Calculated properties

* Sr4PdPt (I41/amd): DFT-r2SCAN DOS at EF with SOC 0.09 per eV per atom
* Ta2PtCu3 (R-3m), fixed Ta2PtAl3 cell: DFT-r2SCAN (remark: without LO-TO splitting) highest Γ-point phonon frequency 301 1/cm
* LiNbSe3 (R3c): MS-B86bl formation energy per atom -0.72 eV/atom
* Rh4Bi4Se3S (R3): DFT-HSE06 computed energy band gap 0.74 eV
* rutile titanium dioxide: DFT (LDA) computed energy band gap 1.78 eV [lab value: band gap = 3.0 eV (rutile, direct)]
* EuCd2As2 (P-3m1): r2SCAN+rVV10 magnetic moment per atom 1.40 μB per atom [lab value: saturation moment per atom = 1.4 μB (trigonal layered, 4 K, magnetometry)]
* half-Heusler MgPtSn: DFT-r2SCAN modulus of rigidity 36 GPa, modulus of elasticity 98 GPa
* orthorhombic Ti2Se (100) deposited on HfO2 (100) (Pca21): r2SCAN+rVV10 minimum atom–atom distance between film and substrate 2.02 Å, interfacial dipole -0.24 eV
* NdEr3S6 (P21/m): r2SCAN shifted to the HSE06 gap (remark: 4f levels left out) computed offset of the absorption onset above the band gap 0.68 eV, absorption threshold for vertical transitions at α = 10 μm⁻¹ 3.84 eV, direct-transition absorption coefficient α(589 nm) 0.047 per μm, limiting efficiency of a 0.5-micrometre-thick solar cell based on the direct absorption spectrum 10.0 %
* spinel ZnGa2O4 (Fd-3m): DFT-r2SCAN O 2p electron count per atom (filled states) 5.0, mean energy of the filled oxygen 2p states measured from the valence band edge -2.38 eV
* MgTi5 (P-6m2), at 10 GPa: r2SCAN+D3(BJ)-ATM electronic density of states near the Fermi level (within about 0.2 eV) 0.809 states/eV per atom
* Y2BiIrO8 (Cmmm): DFT-r2SCAN magnitude of the Ir spin magnetic moment with spin-orbit coupling 0.76 Bohr magnetons
* RaSnS2 (P21/c): r2SCAN+rVV10 E_hull 0.0 meV/atom, cohesive energy 4.29 eV/atom, volumetric mass density 5.55 g cm⁻³, DFT+SOC formation energy -1.458 eV/atom
* CoRhF6 (R-3): DFT-PBEsol magnetic moment per atom 0.50 μB per atom
* Mn2ScS4 (P41): DFT-r2SCAN E_hull 36 meV/atom, cohesive energy 4.59 eV/atom, volumetric mass density 3.35 g cm⁻³
* Zr4Bi2Sb (I-42d): DFT-r2SCAN Sb 5s electron count per atom (filled states) 1.5, antimony 5s band centre (filled states only, Fermi level at zero) -10.35 eV, Sb 5p electron count per atom (filled states) 3.6, antimony 5p band centre (filled states only, Fermi level at zero) -3.70 eV
* Mg2AgGeTe4 (I-42m), neutral magnesium self-interstitial (Mg_{i}), 32-atom supercell, referenced to the pure elements: PET-MAD-S 1.6 (machine-learned potential) E_f -1.16 eV
* Ba2MgSn6 (P-3m1): DFT-HSE06 (remark: doubtful) electronic density of states near the Fermi level (within about 0.2 eV) 0.389 states/eV per atom
* BaZnMoF7 (P21/c): r2SCAN+U zz component of the Ba electric-field-gradient tensor in its principal axis system -5.29 ×10²¹ V/m², electric field gradient asymmetry η at the barium nucleus 0.82, absolute value of eQV_zz/h at the barium nucleus 30.2 MHz, position of the highest-frequency peak in the barium NQR spectrum 16.7 MHz, zz component of the Zn electric-field-gradient tensor in its principal axis system -4.02 ×10²¹ V/m², electric field gradient asymmetry η at the zinc nucleus 0.31
* NiWO4 (P2/c), -1% biaxial strain in the (010) plane: LAK magnetic moment per atom 0.33 μB per atom
* CsNa4CuO2Se (P4/mmm): DFT-PBEsol lowest zone-centre optic mode frequency (negative when imaginary) 40.89 1/cm
* Tl2PtBr2Cl4 (I4/mmm): r2SCAN+rVV10 volume 26.7 Å³/atom
* cubic yttrium oxide (Ia-3), aluminum-silicon pair (AlY–SiY): DFT-HSE06 (remark: some electrons of Al_Y–Si_Y(-2) may be the host's own; shallow levels aren't counted) lowest stable q -2 e
* Lu6AsS4 (Cmcm): DFT-r2SCAN Debye characteristic temperature from elastic data 273.4 K
* strontium carbonate (SrCO3) (Imm2): r2SCAN+D3(BJ) volume 13.6 Å³/atom [lab value: SrCO3 (Pnma): volume = 12.76 Å³/atom (diffraction)]
* TiPdAgAl (F-43m): DFT-r2SCAN formation energy per atom -0.43 eV/atom
* Mg2SbS (R-3m): DFT-r2SCAN bandwidth of hyperbolic dispersion 0.95 eV, mean imaginary part of the interband dielectric function from 800 to 2500 nm 2.2
* Hf6CN (P-31c): DFT-r2SCAN Hf 5d electron count per atom (filled states) 2.9, hafnium 5d band centre (filled states only, Fermi level at zero) -1.77 eV, C 2p electron count per atom (filled states) 3.4, carbon 2p band centre (filled states only, Fermi level at zero) -3.26 eV, N 2p electron count per atom (filled states) 4.1, nitrogen 2p band centre (filled states only, Fermi level at zero) -4.95 eV
* HZO (HfZrO4) (Pc), fluorine-magnesium pair (FO–MgHf), ordered alloy: PBE0 (remark: the host may rearrange around F_O–Mg_Hf(+1)) (1+/1-) thermodynamic transition level above the valence band edge 1.64 eV
* NbNi3 on GaN(10-10): r2SCAN with HSE06 band edges (remark: this method failed its lab check) Schottky barrier height for electrons 0.80 eV, Schottky barrier height for holes 2.36 eV
* RbP4N7 (Pnma): DFT-r2SCAN √⟨u_a²⟩ of Rb at 298 K 0.104 Å, Rb rms displacement from equilibrium along b, ⟨u_b²⟩^(1/2), at 298 K 0.098 Å, rms thermal displacement of Rb atoms parallel to c at 298 K 0.102 Å, √⟨u_a²⟩ of P at 298 K 0.055 Å, P rms displacement from equilibrium along b, ⟨u_b²⟩^(1/2), at 298 K 0.054 Å, rms thermal displacement of P atoms parallel to c at 298 K 0.052 Å
* anti-K2NiF4-type Ba4Sb2O: r2SCAN+rVV10 E_hull 0.0 meV/atom, cohesive energy 4.29 eV/atom, volumetric mass density 5.35 g cm⁻³, DFT+SOC formation energy -1.811 eV/atom